compound & symmetry & system & method & remark & result & measured \\
\hline
Pm-3m ScPd3(100)/F-43m BN(100) & - & - & r²SCAN+rVV10 & this method failed a lab check: work of separation & ideal work of separation (W_sep) 3.16 J/m^2 & - \\
Na2PuSbTe4 & P2/m & - & r²SCAN+rVV10 & - & magnetic moment per atom 0.00 μB per atom & - \\
Hf2Ti3Si4 & P21/c & - & r²SCAN & - & Im ε_inter at ħω = 3 eV 14; Im ε_inter at ħω = 5 eV 11 & - \\
La2Pd5Si2 & P4/mmm & - & r²SCAN & - & spectral reflectance R(λ) at 450 nm 44 %; spectral reflectance R(λ) at 550 nm 56 %; spectral reflectance R(λ) at 633 nm 60 %; spectral reflectance R(λ) at 650 nm 60 % & - \\
Cmcm ZrSi2(021) on P63/mmc Li3P(0001) & - & - & r²SCAN+rVV10 & this method failed a lab check: work of separation & ideal work of separation (W_sep) 0.925 J/m^2 & - \\
Mn(SO4)(SeO3) & P-3 & - & HSE06 & - & computed minimum direct energy gap 2.62 eV; computed SOC-corrected band gap 2.57 eV & - \\
Nb3W & Fm-3m & - & r²SCAN & - & average volume of niobium atoms by Bader partitioning 16.0 Å3; average volume of tungsten atoms by Bader partitioning 21.3 Å3 & - \\
KV6O11 & P21 & - & r²SCAN+U & - & NV (300 K) 1.8e+20 cm⁻³; energy separation to the next valence band of the same spin 0.00 eV; energy separation between the spin-up and spin-down valence-band maxima 2.19 eV & - \\
Sr4SbAsO & I4mm & antimony vacancy defect (v(Sb)) & HSE06 & - & (2+/+) level relative to the valence band maximum 0.62 eV; (2+/+) level's depth below the conduction band minimum 1.12 eV; (+/0) level relative to the valence band maximum 1.73 eV; (+/0) level's depth below the conduction band minimum 0.01 eV & - \\
Sc15RhMo8O48 & Fmm2 & - & r²SCAN & - & bulk modulus B 198 GPa & - \\
Th5As4Te & C2/m & - & r²SCAN+rVV10, from the Fermi surface & - & mean plasma frequency 3.91 eV & - \\
Sb4Se3S3 & P21/m & - & GW (G0W0 from r²SCAN) & - & computed minimum direct energy gap 1.70 eV; spectral weight of the quasiparticle peak at the VBM 0.76; QP weight at the CBM 0.78; computed SOC-corrected band gap 1.54 eV; computed min. direct gap (incl. SOC) 1.66 eV & Sb4Se3S3 (alloy, Pnma): band gap 1.33 eV (nanostructure, optical absorption) \\
Sn11TeS24 & R-3 & - & HSE06+D3 & - & magnetic moment per atom 0.00 μB per atom & - \\
β-Ga2Se3 & Cc & Ga vacancy, site 4a at 0 0.09 0 & r²SCAN with HSE06 band edges & - & ZPL energy for hole capture by the -2 charge state 1.51 eV; structural relaxation energy after a defect of charge -2 captures a hole 0.90 eV; average phonon energy ⟨ħω⟩ for hole trapping at a defect of charge -2 9 meV; Huang–Rhys factor S (lower bound, hole capture, q = -2) 96.9; classical barrier height Eb for nonradiative h⁺ capture at q = -2 0.10 eV; PL peak position for radiative hole capture by the -2 charge state 0.61 eV & - \\
Ag2Al2Te3Se & C2 & hole carriers & r²SCAN + spin-orbit coupling & - & 300 K Seebeck coefficient when doped to 1e+18 carriers per cubic centimeter 420 μV/K; 300 K Seebeck coefficient when doped to 1e+19 carriers per cubic centimeter 236 μV/K; 300 K Seebeck coefficient when doped to 1e+20 carriers per cubic centimeter 114 μV/K; 300 K Seebeck coefficient when doped to 1e+21 carriers per cubic centimeter 58 μV/K & - \\
YZnF6 & Fm-3m & - & r²SCAN & - & Y 4d orbital occupancy per atom 0.9; band center ε_4d − EF of occupied Y states -2.06 eV; Zn 3d orbital occupancy per atom 9.6; band center ε_3d − EF of occupied Zn states -4.34 eV; F 2p orbital occupancy per atom 5.6; band center ε_2p − EF of occupied F states -1.59 eV & - \\
MgPb3Se3Te & R3m & with the lattice vectors of CdPb3Se3Te & HSE06 & - & softest optical mode frequency at q = 0 (negative if unstable) 34.94 1/cm & - \\
Mg5(BO3)3F & Pnma & F vacancy & r²SCAN with HSE06 band edges & - & ZPL energy for hole capture by the 0 charge state 4.59 eV; structural relaxation energy after a defect of charge 0 captures a hole 1.56 eV; average phonon energy ⟨ħω⟩ for hole trapping at a defect of charge 0 69 meV; Huang–Rhys factor S (lower bound, hole capture, q = 0) 22.6; classical barrier height Eb for nonradiative h⁺ capture at q = 0 1.47 eV; PL peak position for radiative hole capture by the 0 charge state 3.03 eV & - \\
Rb3CePa2Te6 & C2/m & - & r²SCAN+rVV10 & - & magnetic moment per atom 0.42 μB per atom & - \\
Nb8Re & I4/mmm & - & PET-OMat-S (machine-learned potential) & - & bulk modulus B 186 GPa & - \\
FrSrAs & P4/nmm & - & r²SCAN+rVV10 & - & atomic volume 41.3 Å³ per atom & - \\
CeGdH2Cl4 & P-6m2 & - & r²SCAN+rVV10 & - & Ce–H nearest-neighbor distance 2.24 Å; Gd–H nearest-neighbor distance 2.24 Å; Gd–Cl nearest-neighbor distance 2.83 Å; Ce–Cl nearest-neighbor distance 2.88 Å & - \\
Mn5Rh3 & Cmmm & - & r²SCAN & - & intraband plasma frequency 3.04 eV; square root of the mean-square Fermi velocity 3.60 ×10⁵ m/s; figure of merit ρ0λ 21.2 ×10⁻¹⁶ Ω m²; smallest intraband plasma frequency 2.84 eV; plasma frequency along the direction where it is highest 3.34 eV; figure of merit ρλ along the optimal transport axis 17.3 ×10⁻¹⁶ Ω m² & - \\
Mg2Ag3Ge & P63/mmc & - & r²SCAN & - & zz component of the Ge electric-field-gradient tensor in its principal axis system -5.25 ×10²¹ V/m²; Ge-site field-gradient asymmetry parameter 0.00; unsigned quadrupole coupling constant (QCC) of Ge 24.9 MHz; highest Ge NQR frequency 4.14 MHz & - \\